DFT results

According to DFT-r2SCAN, a (101)-oriented surface of EuRhIn (space group Pnma) has an adsorption energy of intact N2 (r²SCAN) of -1.07 eV.
At the DFT-r2SCAN level, V2In2C (space group P63/mmc) (remark: doubtful: it includes the strain energy of another functional's geometry) shows a formation energy of -0.3 eV/atom.
At the DFT-r2SCAN level, Chevrel-phase TbMo6S8 shows a formation energy of -1.1 eV/atom.
At the DFT-r2SCAN level, Na4PbCl6 (space group Cmcm) shows an energy above hull (E_hull) of 12 meV/atom, a cohesive energy of 3.25 eV/atom, a theoretical density of 3.26 g/cm^3 and a formation enthalpy with spin-orbit coupling of -1.865 eV/atom.
According to DFT-r2SCAN, Ca3Hg (space group Pnma) (remark: the magnetic order is undecided) has a net magnetization of 0.0 μ_B/atom.
According to DFT-r2SCAN, chi-WCo3 ((0001) biaxial strain, ε = -2.4%) has a DOS within ~0.2 eV of EF of 0.566 states/eV per atom, a spin polarization around the Fermi energy of 11.50 % and a highest spin magnetic moment among all atomic sites of 0.755 μ_B.
According to r²SCAN with the coupling to phonons, NbPtGe (space group Pnma) has an electronic heat capacity coefficient γel (r2SCAN functional) of 8.37 mJ/(mol K²).
At the HSE06 + SOC level, electrons in Zn2SnSiP4 (space group I-4) shows a peak relaxation-time-normalized power factor at 300 K of 13 ×10¹⁰ W/(m K² s), a peak relaxation-time-normalized power factor at 600 K of 42 ×10¹⁰ W/(m K² s) and a peak relaxation-time-normalized power factor at 900 K of 79 ×10¹⁰ W/(m K² s).
At the DFT-PBEsol level, manganese aluminum (space group Pm-3m) ((111) biaxial strain, ε = +2%) shows a minimum optical phonon frequency ω_min at the Γ point (imaginary modes negative) of 318.5 cm^-1.
At the optB88-vdW level, TiMoSi2C4 (space group P3m1) (under 16 GPa pressure) shows a DOS within ~0.2 eV of EF of 0.257 states/eV per atom.
According to r²SCAN+rVV10, a MnAs(10-10) [P63/mmc]/Ga2AsP(100) [P-4m2] [zincblende (110)] stack (remark: this method failed a lab check: work of separation) has a work of separation of 1.54 J/m^2.
According to DFT-r2SCAN, Sr2Pd4AgGe3 (space group P-4m2) has a Drude plasma energy ħΩ_p of 4.60 eV, an RMS Fermi velocity of 6.00 ×10⁵ m/s, a ρλ of 14.3 ×10⁻¹⁶ Ω m², a plasma frequency along the direction where it is lowest of 3.44 eV, an ωp,max of 5.08 eV and a resistivity × MFP along the best axis of 11.6 ×10⁻¹⁶ Ω m².
According to GFN1-xTB (tight binding), Pb4MgTeSe4 (space group I4/m) has a minimum optical phonon frequency ω_min at the Γ point (imaginary modes negative) of 30.24 cm^-1.
According to an estimate of Ce³⁺'s light (r²SCAN+U ΔSCF and a learned potential's force constants, scaled to measurement), La12Sc8Al11BO48 (space group I-4) has an estimated photon energy of 5d → 4f emission from trivalent cerium of 1.77 eV.
At the r²SCAN+rVV10 with HSE06 band edges level, an YNbO4(22-1) [C2/c]/SrGeO3(10-1) [C2/c] heterostructure shows a VBO (film − the substrate) of 0.29 eV and a CBO (film − the substrate) of 0.20 eV.
According to DFT-r2SCAN, Sr2PtAgIn4 (space group Amm2) has an imaginary part of the dielectric constant due to interband transitions at 3 eV of 12 and an imaginary part of the dielectric constant due to interband transitions at 5 eV of 3.9.
According to r²SCAN+U, monoclinic perovskite bismuth manganite (space group C2/c) has a G of 58.5 GPa, an E of 148 GPa, a negative ratio of transverse to axial strain of 0.27, a theoretical density of 8.30 g/cm^3, a bulk modulus of 102 GPa and a universal anisotropy index A^U of 0.44. As measured, BiMnO3 (perovskite) has a density of 8.43 g/cm³ (from unit-cell volume).
At the HSE06 + SOC level, electrons in AgInTe2 (space group I-42d) shows a thermoelectric power at 600 K and a carrier density of 1e+18 cm⁻³ of -274 μV K⁻¹ and a thermoelectric power at 600 K and a carrier density of 1e+19 cm⁻³ of -114 μV K⁻¹.
According to r²SCAN+U, cesium iron pyrophosphate (space group P21/c) has an avg. Bader charge (Cs) of 0.91 e, an avg. Bader charge (Fe) of 2.09 e, an avg. Bader charge (P) of 3.88 e and an avg. Bader charge (O) of -1.54 e.
At the DFT-r2SCAN level, CdSnTe2 (space group R-3m) shows a cell volume per atom of 30 Å^3/atom.
According to DFT-r2SCAN, MnCrN2 (space group P63/mmc) has an absorption cross section per particle volume (C_abs/V) for a small sphere immersed in water, 400 to 700 nm of 13 μm²/μm³ and an absorption cross section per particle volume (C_abs/V) for a small sphere immersed in water, 700 to 1350 nm of 5.3 μm²/μm³.
At the DFT-r2SCAN level, Sc4CoRh (space group C2/c) shows a Sc 3d orbital occupancy per atom of 1.8, an EF-referenced center of mass of the occupied Sc 3d partial DOS of -1.80 eV, a Co 3d orbital occupancy per atom of 8.0, an EF-referenced center of mass of the occupied Co 3d partial DOS of -1.89 eV, a Rh 4d orbital occupancy per atom of 8.5 and an EF-referenced center of mass of the occupied Rh 4d partial DOS of -2.87 eV.
At the DFT-r2SCAN level, CaMgZnF6 (space group P-31c) shows a Mg quadrupolar coupling magnitude of 1.62 MHz, a position of the highest-frequency peak in the magnesium NQR spectrum of 0.487 MHz, a Vzz at the Zn nucleus of 1.37 ×10²¹ V/m², a quadrupole asymmetry parameter for zinc of 0.00, a Zn quadrupolar coupling magnitude of 4.05 MHz and a position of the highest-frequency peak in the zinc NQR spectrum of 1.21 MHz.
At the r²SCAN+rVV10 with HSE06 band edges level, Fm-3m CaS(100) on Fm-3m PbS(100) shows a VBO (film − the substrate) of -1.72 eV and a CBO (film − the substrate) of 1.23 eV.
According to DFT-r2SCAN, LaCuAu3 (space group Cmcm) has a real dielectric function ε1(633 nm) of -4.4 and an ε2 at 633 nm of 14.
At the r²SCAN+rVV10 level, AgAlGeSe4 (space group I-4) shows an electron effective mass in the ab plane of 0.66 m0 and a me*[001] of 1.2 m0.
At the DFT-HSE06 level, Rb2CrBr4Cl2 (space group Cmme) shows a calculated minimum direct energy gap of 0.31 eV.
At the DFT-PBEsol level, Sr3TiFe2O9 (space group P4/mmm) (+1.6% [110] uniaxial strain) shows a n(589 nm) of 2.360, a n(193 nm) of 1.544 and an extinction coefficient κ (λ = 193 nm) of 0.561.
At the DFT-r2SCAN level, NaCaF4 (space group C2/m) shows a volume magnetization μ0M of 0.15 T.
According to r²SCAN with HSE06 band edges, a Mo_Dy center in DyMoO4Cl (space group C2/m) (at the chemical potential limit most favorable to the defect) has a formation energy in the +3 charge state with the Fermi level at the valence band maximum of -2.20 eV, a formation energy in the +2 charge state with the Fermi level at the valence band maximum of -1.62 eV, a formation energy in the +1 charge state with the Fermi level at the valence band maximum of -0.28 eV, a formation energy in the 0 charge state with the Fermi level at the valence band maximum of 1.44 eV, a formation energy in the -1 charge state with the Fermi level at the valence band maximum of 5.45 eV and a formation energy in the -2 charge state with the Fermi level at the valence band maximum of 9.16 eV.
According to r²SCAN+U, Cs2NaMnF6 (space group I4/mmm) has a Vzz at the Cs nucleus of 3.06 ×10²¹ V/m², a quadrupole asymmetry parameter for cesium of 0.00, a Cs quadrupolar coupling magnitude of 0.253 MHz, a position of the highest-frequency peak in the cesium NQR spectrum of 0.054 MHz, a Vzz at the Na nucleus of -1.18 ×10²¹ V/m² and a quadrupole asymmetry parameter for sodium of 0.00.
At the DFT-HSE06 level, K2EuGeSe5 (space group P21/c) shows a calculated band gap of 1.7 eV. Experiment gives it a band gap of 1.84 eV (monoclinic).